DFT results

LaMnC (space group P-1, No. 2) / DFT-r2SCAN / number of 5d electrons per lanthanum atom in filled states: 2.1 / centroid of the occupied La 5d PDOS (EF = 0): -2.18 eV / number of 4f electrons per lanthanum atom in filled states: 0.2 / centroid of the occupied La 4f PDOS (EF = 0): -1.83 eV / number of 3d electrons per manganese atom in filled states: 5.7 / centroid of the occupied Mn 3d PDOS (EF = 0): -2.35 eV
sodium iodide (space group Fm-3m, No. 225) / MS2 / elastic stiffness constant C33: 33.3 GPa / elastic stiffness constant C44: 8.2 GPa / elastic stiffness constant C66: 8.2 GPa; vs measured: C44 = 7.33 GPa (300 K)